PBEsol+DMFT at 600 K with a fixed double counting, paramagnetic run on Co3Ni [Pm-3m], double counting: fixed, kelvin: 600 finished: paramagnet's gap by DMFT = 0.0 eV, mass enhancement by DMFT = 2.4, electronic heat capacity coefficient γ by DMFT, per formula unit = 73.9 mJ/(mol K²), paramagnet's largest lasting local moment along one axis by DMFT = 0.9 μB, largest instantaneous local moment along one axis by DMFT = 1.65 μB
PBEsol+DMFT at 600 K with a fixed double counting, paramagnetic run on MgCo7 [Im-3m], double counting: fixed, kelvin: 600 finished: paramagnet's gap by DMFT = 0.0 eV, mass enhancement by DMFT = 3.4, electronic heat capacity coefficient γ by DMFT, per formula unit = 268.3 mJ/(mol K²), paramagnet's largest lasting local moment along one axis by DMFT = 1.2 μB, largest instantaneous local moment along one axis by DMFT = 1.72 μB
PBEsol+DMFT at 600 K with a fixed double counting, paramagnetic run on Mn4Pt5Ga2 [P4mm], double counting: fixed, kelvin: 600 finished: paramagnet's gap by DMFT = 0.0 eV, paramagnet's largest lasting local moment along one axis by DMFT = 3.9 μB, largest instantaneous local moment along one axis by DMFT = 4.04 μB
PBEsol+DMFT at 600 K with a fixed double counting, paramagnetic run on Fe10B3 [C2/c], double counting: fixed, kelvin: 600 finished: paramagnet's gap by DMFT = 0.0 eV, lasting local moment by DMFT = 1.9 μB, instantaneous local moment by DMFT = 2.48 μB
PBEsol+DMFT at 600 K with a fixed double counting, paramagnetic run on MnNi3P2 [Pn-3m], double counting: fixed, kelvin: 600 finished: paramagnet's gap by DMFT = 0.0 eV, mass enhancement by DMFT = 1.7, electronic heat capacity coefficient γ by DMFT, per formula unit = 12.9 mJ/(mol K²), paramagnet's largest lasting local moment along one axis by DMFT = 1.0 μB, largest instantaneous local moment along one axis by DMFT = 2.23 μB
PBEsol+DMFT at 600 K with a fixed double counting, paramagnetic run on CuNi2InS4 [I-42m], double counting: fixed, kelvin: 600 finished: paramagnet's gap by DMFT = 0.0 eV, mass enhancement by DMFT = 1.6, electronic heat capacity coefficient γ by DMFT, per formula unit = 24.4 mJ/(mol K²), paramagnet's largest lasting local moment along one axis by DMFT = 0.4 μB, largest instantaneous local moment along one axis by DMFT = 1.12 μB
PBEsol+DMFT at 600 K with U = 8 eV, paramagnetic run on K2NiF4-type Sr2CrO4, u: 8.0, double counting: following, kelvin: 600 finished: paramagnet's gap by DMFT = 0.0 eV, paramagnet's largest lasting local moment along one axis by DMFT = 1.9 μB, largest instantaneous local moment along one axis by DMFT = 2.32 μB [experiment: Sr2CrO4 (I4/mmm): band gap 0.3 eV (film, in-plane optical conductivity)]
PBEsol+DMFT at 600 K, paramagnetic run on VSe (vanadium monoselenide) [P63/mmc], double counting: following, kelvin: 600 finished: paramagnet's gap by DMFT = 0.8 eV, paramagnet's largest lasting local moment along one axis by DMFT = 2.9 μB, largest instantaneous local moment along one axis by DMFT = 3.05 μB
PBEsol+DMFT at 600 K with a fixed double counting, paramagnetic run on nickeline (NiAs) [P63/mmc] finished: paramagnet's gap by DMFT = 0.0 eV, mass enhancement by DMFT = 1.2, electronic heat capacity coefficient γ by DMFT, per formula unit = 2.7 mJ/(mol K²), largest instantaneous local moment along one axis by DMFT = 1.02 μB, paramagnet's largest lasting local moment along one axis by DMFT = 0.0 μB [experiment: band gap 0 eV (niccolite, metallic, no gap)]
PBEsol+DMFT at 600 K with a fixed double counting, paramagnetic run on FeCo3NiAl3 [R-3m], double counting: fixed, kelvin: 600 finished: paramagnet's gap by DMFT = 0.0 eV, paramagnet's largest lasting local moment along one axis by DMFT = 2.4 μB, largest instantaneous local moment along one axis by DMFT = 2.65 μB
PBEsol+DMFT at 600 K with U = 6.4 eV and a fixed double counting, paramagnetic run on FeAsSe [Pmn21], u: 6.4, double counting: fixed, kelvin: 600 finished: paramagnet's gap by DMFT = 0.0 eV, mass enhancement by DMFT = 2.2, electronic heat capacity coefficient γ by DMFT, per formula unit = 19.2 mJ/(mol K²), paramagnet's largest lasting local moment along one axis by DMFT = 0.7 μB, largest instantaneous local moment along one axis by DMFT = 1.80 μB [experiment: FeAsSe (arsenopyrite type, P21/c): band gap 0.6 eV (ceramic, thermal gap, from data at 600-900 K, resistivity versus temperature)]
PBEsol+DMFT at 600 K with a fixed double counting, paramagnetic run on LaCo2As2 [I4/mmm], double counting: fixed, kelvin: 600 finished: paramagnet's gap by DMFT = 0.0 eV, mass enhancement by DMFT = 1.9, electronic heat capacity coefficient γ by DMFT, per formula unit = 44.5 mJ/(mol K²), paramagnet's largest lasting local moment along one axis by DMFT = 0.5 μB, largest instantaneous local moment along one axis by DMFT = 1.44 μB
PBEsol+DMFT at 600 K with a fixed double counting, paramagnetic run on MnCoRuP [P4/nmm], double counting: fixed, kelvin: 600 finished: paramagnet's gap by DMFT = 0.0 eV, paramagnet's largest lasting local moment along one axis by DMFT = 3.4 μB, largest instantaneous local moment along one axis by DMFT = 3.58 μB
PBEsol+DMFT at 600 K, paramagnetic run on MgTi2O4 [R3m], double counting: following, kelvin: 600 finished: paramagnet's gap by DMFT = 0.0 eV, mass enhancement by DMFT = 1.9, electronic heat capacity coefficient γ by DMFT, per formula unit = 22.6 mJ/(mol K²), paramagnet's largest lasting local moment along one axis by DMFT = 0.5 μB, largest instantaneous local moment along one axis by DMFT = 1.36 μB
PBEsol+DMFT at 600 K with a fixed double counting, paramagnetic run on filled skutterudite Fe4TlSb12, double counting: fixed, kelvin: 600 finished: paramagnet's gap by DMFT = 0.0 eV, mass enhancement by DMFT = 1.8, electronic heat capacity coefficient γ by DMFT, per formula unit = 163.1 mJ/(mol K²), paramagnet's largest lasting local moment along one axis by DMFT = 0.9 μB, largest instantaneous local moment along one axis by DMFT = 1.84 μB
PBEsol+DMFT at 1200 K, paramagnetic run on CrRuSbO6 [P42nm], double counting: following, kelvin: 1200 finished: paramagnet's gap by DMFT = 0.5 eV, paramagnet's largest lasting local moment along one axis by DMFT = 2.9 μB, largest instantaneous local moment along one axis by DMFT = 3.11 μB